## CaLaCrTaO6 (space group Pc)
r2SCAN+U and HSE06 results
stiffness coefficient c11: 256 GPa
stiffness coefficient c12: 123 GPa
stiffness coefficient c13: 99.0 GPa
stiffness coefficient c22: 258 GPa
stiffness coefficient c23: 86.4 GPa
stiffness coefficient c33: 127 GPa

## CoGe2RuSr (1 0 0) surface (space group I-4m2, #119), 8.2 Å slab
HSE06 hybrid DFT results
surface ionization potential: 4.19 eV

## amorphous MgAl2O4, Zr on Al's site
HSE06 hybrid DFT results
remark: this method failed its lab check; a learned potential made the glass
standard deviation of the thermodynamic transition level ε(+1/0) with respect to the VBM, over sites: 0.24 eV
standard deviation of the thermodynamic transition level ε(0/-1) with respect to the VBM, over sites: 0.62 eV
standard deviation of the thermodynamic transition level ε(+1/-1) with respect to the VBM, over sites: 0.26 eV

## PbFCl-type FNdS, S self-interstitial
r2SCAN with HSE06 band edges results
emission FWHM at 300 K for electron capture in charge state +1: 0.43 eV

## Mg2O7V2 (space group C2/m, #12), under biaxial strain of -1% in the (100) plane
revM11 results
calculated band gap: 9.74 eV

## RbZn(HSeO3)2Cl (space group P2/c)
r2SCAN meta-GGA results
m_n* at 4° to the bc-plane normal: 1.1 m₀
b-axis electron effective mass: 1.6 m₀
effective mass of electrons at an angle of 4° to the crystallographic c axis: 1.9 m₀

## CuSn4 (space group I4/mmm, #139)
r2SCAN meta-GGA results
modulus of rigidity (G): 15.0 GPa
elastic modulus: 41.6 GPa
Poisson ratio: 0.39
mass per unit volume: 7.19 g/cm^3
bulk modulus of elasticity: 61.3 GPa
universal anisotropy index A^U: 2.5

## In2Sb4SnZn (1 0 0) surface (space group I-42m, #121), 6.4 Å slab
DFT (PBEsol) results
CBM depth below vacuum: 4.69 eV

## CoPdZn2N (space group P4/mmm)
RPA@PBEsol results
remark: doubtful: it includes the strain energy of another functional's geometry
formation enthalpy: 0.08 eV atom⁻¹

## AlInSe2 (space group I4/mcm, #140)
r2SCAN with spin–orbit coupling results
remark: The undoped crystal's own electrons and holes change the coefficient by 10 μV/K or more up to 10²¹ per cm³ at 300 K, up to 10²¹ at 600 K and up to 10²¹ at 900 K, and the second set's often at heavier doping and lower temperature too. Those values, of which some even have their sign reversed, hang on the overlap, and on giving electrons and holes the same relaxation time. r2SCAN can close a real gap. HSE06 gives these bands no gap
a-axis Seebeck coefficient α_a (undoped, T = 300 K): 30 μV/K
a-axis Seebeck coefficient α_a (undoped, T = 600 K): 54 μV/K
a-axis Seebeck coefficient α_a (undoped, T = 900 K): 69 μV/K
intrinsic Seebeck coefficient along the c axis at 300 K: -13 μV/K
intrinsic Seebeck coefficient along the c axis at 600 K: -22 μV/K
intrinsic Seebeck coefficient along the c axis at 900 K: -26 μV/K

## Ca2La2Pd15 (space group R-3m, #166), Pd vacancy hopping, path: the easiest
r2SCAN on a learned potential's paths results
E_m: 1.22 eV

## LaMnO6Sb (space group P312, #149), temperature: 300 K
r2SCAN+U results
lattice thermal conductivity: 8.6 W/m-K
κ_lat without phonon-isotope scattering: 8.6 W/m-K
polycrystalline lattice thermal conductivity (100 nm grain size): 5.9 W/m-K
lattice thermal diffusivity: 3.7 mm²/s
C_V per unit volume: 2.33 MJ/(m³ K)
heat-capacity-weighted anharmonic phonon linewidth as a percentage of frequency: 0.97

## Br2Yb (space group Pbca, #61)
r2SCAN+rVV10 results
high-frequency edge of the phonon DOS: 169 cm-1
frequency of the highest longitudinal optical (LO) mode at the Γ point: 169 cm-1
average phonon frequency: 96 cm-1
Debye temperature from the mean lattice vibrational frequency: 184 K
largest phonon DOS gap: 0 cm-1
zero-point vibrational energy: 17.8 meV/atom

## Ga2Se2S (space group I41md), at 600 K
r2SCAN+rVV10 results
a-axis κ_ph within one 100 nm crystallite: 1.0 W/m-K
single-grain lattice thermal conductivity κ_l (b axis, 100 nm grain): 1.0 W/m-K
c-axis κ_ph within one 100 nm crystallite: 0.74 W/m-K

## rock-salt TbTe
r2SCAN+rVV10 results
formation enthalpy: -1.57 eV atom⁻¹
expt.: formation enthalpy = -340 kJ/mol (powder, 298 K, EMF of concentration cells)

## C7H7N3O2S (space group P-1, #2)
r2SCAN+rVV10 results
carbon 2p occupation number per atom: 2.6
band center ε_2p − E_VBM of occupied C states: -5.16 eV
hydrogen 1s occupation number per atom: 0.6
band center ε_1s − E_VBM of occupied H states: -6.72 eV
oxygen 2p occupation number per atom: 4.4
band center ε_2p − E_VBM of occupied O states: -3.82 eV

## Ag2BrI3Pt (space group Amm2, #38)
DFT-LDA results
formation enthalpy: -0.32 eV atom⁻¹

## AgCl6Rb2Rh (space group Fm-3m, #225)
r2SCAN+rVV10 results
calculated band gap: 1.03 eV

## CsLaO2 (space group R-3m)
r2SCAN meta-GGA results
E_hull: 0.0 meV/atom
cohesion energy: 5.37 eV atom⁻¹
mass per unit volume: 5.94 g/cm^3

## LaPSeSr (space group R3m, #160), neutral La on the Sr site, 28-atom supercell, referenced to the pure elements
MACE-MPA-0 (machine-learned potential) results
formation enthalpy: -0.45 eV

## Ca4F5N (space group Immm, #71)
r2SCAN meta-GGA results
hole effective mass along [100]: 1.2 m₀
hole effective mass along b: 12 m₀

## C3H12AlN (space group R3m, #160), at 3 GPa
r2SCAN+D3(BJ)-ATM results
cell volume per atom: 7.8 Å³/atom

## 24R-SiC (space group R3m)
r2SCAN meta-GGA results
first-order pressure coefficient of the electronic gap: -0.9 meV/GPa
calculated band gap volume deformation potential: 0.20 eV
calculated direct-gap volume deformation potential a_V: 0.03 eV
bulk modulus of elasticity: 228 GPa
expt.: SiC (3C, F-43m): pressure slope of the gap = -4 meV/GPa (indirect gap, initial slope at zero pressure, corrected for TO(X) phonon shift, optical absorption); SiC (phase not stated): bulk modulus = 230.2 GPa (Birch-Murnaghan fit to 68.4 GPa with K0' = 4, diamond anvil cell compression)

## C14H16O3 (space group P21/m)
r2SCAN+rVV10 shifted to the HSE06 gap results
direct absorption onset at α = 10 μm⁻¹: 3.14 eV
direct optical absorption coefficient α at λ = 589 nm: 0.00 per μm